Simulation summary

BEEF-vdW gives the gallium sulfide GaS [R-3m, rhombohedral] a computed smallest valence-to-conduction band gap at the same k-point of 1.566 eV. In experiments on GaS (3-layer polytype, R-3m), the band gap is 2.55 eV (film, room-temperature photoluminescence).
r2SCAN+D3(BJ) gives BiIn<sub>2</sub>SbS<sub>2</sub> [Cm, monoclinic] (-1% uniaxial strain parallel to [010]) a computed smallest valence-to-conduction band gap at the same k-point of 1.203 eV.
HSE06 hybrid DFT predicts that the strontium lanthanum bismuth sulfide SrLaBiS [R3m, rhombohedral] has a computed smallest valence-to-conduction band gap at the same k-point of 1.002 eV.
B3PW91 predicts that Si<sub>3</sub>Ge<sub>5</sub> [R3m, rhombohedral] (under biaxial strain of +1.5% in the (0001) plane) has a computed smallest valence-to-conduction band gap at the same k-point of 1.264 eV.
M06-SX gives CaSrCs<sub>2</sub>I<sub>2</sub>Br<sub>4</sub> [I4/mmm, tetragonal] (lattice parameters set to Cs<sub>2</sub>SrMnI<sub>2</sub>Br<sub>4</sub> values) a computed smallest valence-to-conduction band gap at the same k-point of 5.424 eV.
HSE06 hybrid DFT predicts that SnHgZn2S4 [I-42m] (-3% biaxial strain in the (001) plane) has a computed smallest valence-to-conduction band gap at the same k-point of 2.159 eV, a m<sub>h</sub>* (harmonic average over directions) of 1.246 mₑ, a strain energy E<sub>s</sub> of 7.755 meV/atom and an average in-plane normal stress (+ tensile, − compressive) of -1.691 GPa.
HSE06 hybrid DFT predicts that AlO [Imm2] (-3% biaxial strain in the (010) plane) has a computed smallest valence-to-conduction band gap at the same k-point of 3.053 eV, a m<sub>h</sub>* (harmonic average over directions) of 1.165 mₑ, a strain energy E<sub>s</sub> of 22.82 meV/atom and an average in-plane normal stress (+ tensile, − compressive) of -8.361 GPa.
HSE06 hybrid DFT predicts that ZnCdSeTe [R3m, rhombohedral] (under biaxial strain of -0.8% in the (10-10) plane) has a computed smallest valence-to-conduction band gap at the same k-point of 1.621 eV.
N12-SX predicts that the magnesium cadmium mercury telluride MgCd<sub>2</sub>HgTe<sub>4</sub> [P3m1, trigonal] has a computed smallest valence-to-conduction band gap at the same k-point of 1.075 eV.
HSE06 hybrid DFT predicts that the strontium copper oxide Sr<sub>2</sub>Cu<sub>2</sub>O<sub>5</sub> [Pbam, orthorhombic] (-1% uniaxial strain parallel to [001]) (remark: doubtful) has a computed smallest valence-to-conduction band gap at the same k-point of 0.853 eV.
r2SCAN meta-GGA gives Cd<sub>3</sub>MgSeTe<sub>3</sub> [R3m, rhombohedral] a computed smallest valence-to-conduction band gap at the same k-point of 1.310 eV.
HSE06 hybrid DFT gives the cesium sodium selenide CsNaSe [P-6m2, hexagonal] (lattice parameters set to CsNaS values) a computed smallest valence-to-conduction band gap at the same k-point of 2.802 eV.